First-principles data

## orthorhombic RbHo2Cu3S5 (space group Cmcm)
r²SCAN results
heat capacity Cv at 50 K: 96 J/(mol K)
heat capacity Cv at 100 K: 175 J/(mol K)
heat capacity Cv at 200 K: 238 J/(mol K)
heat capacity Cv at 298 K: 256 J/(mol K)
heat capacity Cv at 600 K: 270 J/(mol K)
heat capacity Cv at 1000 K: 273 J/(mol K)

## tetragonal LaSnTe (space group P4/nmm)
r2SCAN+rVV10 results
E_hull: 49 meV/atom
cohesive energy of the solid: 4.67 eV atom⁻¹
electronic DOS g(EF): 0.59 per eV per atom
γ_bare: 4.20 mJ/(mol K²)
density: 6.79 g/cm^3
ΔEf with SOC: -1.271 eV atom⁻¹

## Co3AuN (space group P-4m2)
PBEsol+DMFT results
remark: not the ground state
Sommerfeld parameter γ: 87.85 mJ/(mol K²)

## AgCoPd2As2 (space group P-4m2), on the lattice of RhCoPd2As2
PBEsol+DMFT results
Sommerfeld parameter γ: 17.772 mJ/(mol K²)

## orthorhombic ordered NiGe0.5Si0.5 (space group Pmc21)
r²SCAN results
vib. entropy (50 K): 2.8 J/(mol K)
vib. entropy (100 K): 13.2 J/(mol K)
vib. entropy (200 K): 36.0 J/(mol K)
vib. entropy (298 K): 53.0 J/(mol K)
vib. entropy (600 K): 86.0 J/(mol K)
vib. entropy (1000 K): 111.2 J/(mol K)

## Co4Pt5Zn (space group P4/mmm)
PBEsol+DMFT results
Sommerfeld parameter γ: 223.1 mJ/(mol K²)

## tetragonal Mg3Ni2O6 (space group I4/mmm)
PBEsol+DMFT results
Sommerfeld parameter γ: 43.59 mJ/(mol K²)

## cubic Sr5Mg24 (space group I-43m)
r²SCAN results
E_hull: 70 meV/atom
cohesive energy of the solid: 1.73 eV atom⁻¹
electronic DOS g(EF): 0.67 per eV per atom
γ_bare: 45.5 mJ/(mol K²)
density: 2.14 g/cm^3

## orthorhombic CaFe2O4 (space group Pnma)
r2SCAN+U results
heat capacity Cv at 50 K: 10.5 J/(mol K)
heat capacity Cv at 100 K: 46.9 J/(mol K)
heat capacity Cv at 200 K: 108.5 J/(mol K)
heat capacity Cv at 298 K: 137.2 J/(mol K)
heat capacity Cv at 600 K: 163.8 J/(mol K)
heat capacity Cv at 1000 K: 170.8 J/(mol K)
experimental value: heat capacity = 153.7 J/(mol K) (298.15 K, evaluated compilation)

## monoclinic Ti6NiPd5 (space group C2/m)
r²SCAN results
E_hull: 33 meV/atom
cohesive energy of the solid: 4.94 eV atom⁻¹
electronic DOS g(EF): 0.81 per eV per atom
γ_bare: 22.8 mJ/(mol K²)
density: 8.06 g/cm^3

## stannite-type Cu2ZnSnS4
r²SCAN results
V(300 K): 20.03 Å^3/atom
density at room temperature: 4.55 g/cm^3
static bulk modulus B0: 77 GPa
0 K bulk modulus: 76 GPa
300 K bulk modulus: 74 GPa
heat capacity Cp at room temperature: 184.0 J/(mol K)
experimental value: density = 4.567 g/cm³ (kesterite, powder, X-ray density, X-ray diffraction); Cu2ZnSnS4 (I-4): heat capacity = 190 J/(mol K) (polycrystal, 295 K, relaxation calorimetry); Cu2ZnSnS4 (ordered kesterite, I-4): bulk modulus = 74 GPa (300 K, high-pressure powder XRD); Cu2ZnSnS4 (I-4): volume = 20.02 Å³/atom (293 K, diffraction)

## hexagonal YNiP (space group P63/mmc)
r²SCAN results
vib. entropy (50 K): 5.1 J/(mol K)
vib. entropy (100 K): 24.0 J/(mol K)
vib. entropy (200 K): 60.0 J/(mol K)
vib. entropy (298 K): 86.1 J/(mol K)
vib. entropy (600 K): 135.9 J/(mol K)
vib. entropy (1000 K): 173.4 J/(mol K)